Computed values

crystal & symmetry & system & theory & remark & result & experiment \\
\hline
Li2MgBr4 & Cmmm, No. 65 & selenium-for-bromine substitution (Se_Br), Wyckoff position 4j (0, 0.26, 0.5), chemical potential limit giving the lowest defect formation energy & r2SCAN with HSE06 band edges & - & defect formation energy at mid-gap 0.59 eV & - \\
NaCl-type TbSb & - & (110) surface plane, terminated by a half layer of TbSb over TbSb & r2SCAN+rVV10 & - & electron work function 4.19 eV & - \\
InHf4N2S & P-6m2, No. 187 & - & r2SCAN meta-GGA & - & plasma frequency ω_p 4.15 eV; rms Fermi velocity ⟨v_F²⟩^(1/2) 5.81 ×10⁵ m/s; resistivity–mean free path product (ρλ) 17.4 ×10⁻¹⁶ Ω m²; minimum unscreened plasma frequency 2.67 eV; ħω_p (max) 4.72 eV; ρ × λ (best axis) 13.7 ×10⁻¹⁶ Ω m² & - \\
C8H9N3O2 & P-1, No. 2 & - & r2SCAN+rVV10 & - & 2p orbital population per C atom (occupied states) 2.6; centroid of the occupied C 2p PDOS (E_VBM = 0) -5.97 eV; 1s orbital population per H atom (occupied states) 0.7; centroid of the occupied H 1s PDOS (E_VBM = 0) -6.33 eV; 2p orbital population per O atom (occupied states) 4.1; centroid of the occupied O 2p PDOS (E_VBM = 0) -5.40 eV & - \\
AlPS3Se & P1, No. 1 & - & M06-HF & - & computed widest gap in the density of states around E_F 8.400 eV; computed energy separation between the highest filled and lowest empty states 8.400 eV & - \\
a-ScO1.09N0.27–gallium arsenide interface & - & - & dielectric-dependent PBE0 & a learned potential made the glass; this method failed its lab check & computed insulator band gap 4.259 eV & - \\
film of NbIr3 (100) on potassium tantalate (100) & - & - & r2SCAN+rVV10 & this method failed a lab check: work of separation & interface separation energy 0.954 J m-2 & - \\
MgRh4Al3 & P4/mmm & - & r2SCAN meta-GGA & - & bulk modulus K 192 GPa & - \\
Ta5Ru & C2/m & - & HSE06 hybrid DFT & - & lowest q = 0 optical phonon frequency ν_opt (minus sign if imaginary) 122.7 1/cm & - \\
NaMgNpCl6 & P-31c, No. 163 & - & r2SCAN+U & - & computed electronic band gap 2.91 eV & - \\
CaEu4C3P2 & Pnma, No. 62 & - & r2SCAN meta-GGA & - & largest atomic magnetic moment 6.75 μB; magnetization 1.59 T; FM stabilisation energy against the most favourable competing order 9 meV per magnetic atom & - \\
Ba2Rh2Zn & R-3m, No. 166 & - & optB88-vdW & - & computed electronic band gap 0.00 eV & - \\
LuNi & Pnma, No. 62 & - & revPBE & - & E_f -0.48 eV per atom & formation enthalpy = -94.59 kJ/mol, or -0.4902 eV/atom (powder, high-temperature direct synthesis calorimetry) \\
AgSb2S4 & C2/c & - & HSE06 hybrid DFT & - & computed electronic band gap 0.00 eV & - \\
Mg2ZnF6 & P-3m1 & - & r2SCAN meta-GGA & - & lattice vibrational free energy at 50 K 57 meV atom⁻¹; lattice vibrational free energy at 100 K 55 meV atom⁻¹; lattice vibrational free energy at 200 K 46 meV atom⁻¹; lattice vibrational free energy at 298 K 29 meV atom⁻¹; lattice vibrational free energy at 600 K -62 meV atom⁻¹; lattice vibrational free energy at 1000 K -239 meV atom⁻¹ & - \\
CaBiF5 & C2/c, No. 15 & - & r2SCAN meta-GGA & - & conduction-band density-of-states effective mass 5.4 m_0; conduction band effective density of states N_c at 300 K 3.1e+20 per cm³; energy of the next conduction band above the lowest one 1.14 eV; m_h 1.4 m_0; m_h* (DOS) 2.1 m_0; effective valence band density of states (300 K) 7.6e+19 per cm³ & - \\
BaSnS3 & C2/m, No. 12 & - & HSE06 hybrid DFT & - & computed minimum vertical band gap 1.673 eV & - \\
ordered GeAs0.25P0.75 & I4mm, No. 107 & - & HSE06 hybrid DFT & - & lowest q = 0 optical phonon frequency ν_opt (minus sign if imaginary) 78.11 1/cm & - \\
CsOsBr6 & R-3m, No. 166 & pressure: 4 GPa & HSE06 hybrid DFT & - & a-axis lattice constant 6.834 angstrom; lattice parameter c 18.44 angstrom; theoretical density 5.362 g/cc; mean NN distance 2.602 angstrom; d_min(Cs–first shell) 3.806 angstrom; longest center-to-vertex distance in the Cs coordination polyhedron 3.806 angstrom & - \\
beta-Ag2HgI4 & - & p-type conduction & HSE06 with spin–orbit coupling & - & thermoelectric power (TEP) at 300 K with doping of 1e+18 per cubic centimetre 500 uV/K; thermoelectric power (TEP) at 300 K with doping of 1e+19 per cubic centimetre 309 uV/K; thermoelectric power (TEP) at 300 K with doping of 1e+20 per cubic centimetre 146 uV/K; thermoelectric power (TEP) at 300 K with doping of 1e+21 per cubic centimetre 42 uV/K & - \\
Ba2HgS3 & Pnma & (001) surface, ending in Hg over S, from the bulk band edges & HSE06 hybrid DFT & - & surface ionization potential 6.06 eV & - \\
Rh7Sn & Fm-3m & - & HSE12s & - & electronic DOS in a window of about ±0.4 eV centered on the Fermi energy 0.723 states/eV per atom & - \\
VCrAlC & P-3m1, No. 164 & - & r2SCAN meta-GGA & - & bulk modulus K 162 GPa & VCrAlC (MAX 211, P63/mmc): bulk modulus = 219 GPa (anvil cell compression) \\
Tl2ZrS3 & P2_1/m, No. 11 & electrons in the conduction band & r2SCAN with spin–orbit coupling & The undoped crystal's own electrons and holes change the coefficient by 10 μV/K or more up to 10¹⁸ per cm³ at 900 K, and the second set's often at heavier doping and lower temperature too. Those values hang on the gap, and on giving electrons and holes the same relaxation time. r2SCAN usually makes a gap too narrow. HSE06 gives these bands a gap of 1.31 eV & thermoelectric power (TEP) at 600 K with doping of 1e+18 per cubic centimetre -696 uV/K; thermoelectric power (TEP) at 600 K with doping of 1e+19 per cubic centimetre -497 uV/K; thermoelectric power (TEP) at 600 K with doping of 1e+20 per cubic centimetre -300 uV/K; thermoelectric power (TEP) at 600 K with doping of 1e+21 per cubic centimetre -115 uV/K & - \\
Mg2RuO4 & P4_122, No. 91 & - & r2SCAN and PBEsol+U & - & static dielectric constant ε_0 26.1 & - \\
ZrGa2–gallium nitride (000-1) interface & - & - & r2SCAN meta-GGA & - & interfacial energy γ 0.85 J m-2 & - \\
Ba8Mn3Ta4O24 & P-3m1, No. 164 & - & r2SCAN+U & - & largest atomic magnetic moment 2.70 μB; magnetization 0.00 T; FM stabilisation energy against the most favourable competing order -3 meV per magnetic atom & - \\
vacancy-ordered double perovskite Rb2SnCl6 & Fm-3m & +1% uniaxial strain along [001] & r2SCAN+D3(BJ) & - & static dielectric constant ε_0 6.0 & - \\
V5Mo3 & Cmmm, No. 65 & - & r2SCAN meta-GGA & - & real part of the dielectric function at 633 nm -2.3; imaginary part of the relative permittivity at 633 nm 28 & - \\
Bi2MgRuO6 & P2_1/c, No. 14 & - & r2SCAN and HSE06 & - & static dielectric constant ε_0 39.9 & - \\
CrMn2Fe & Fm-3m, No. 225 & - & r2SCAN meta-GGA & - & magnetization 0.93 T; spin polarization at E_F 88 % & - \\
AuAgZn2 & Fm-3m, No. 225 & - & optB88-vdW & - & E_f -0.16 eV per atom & - \\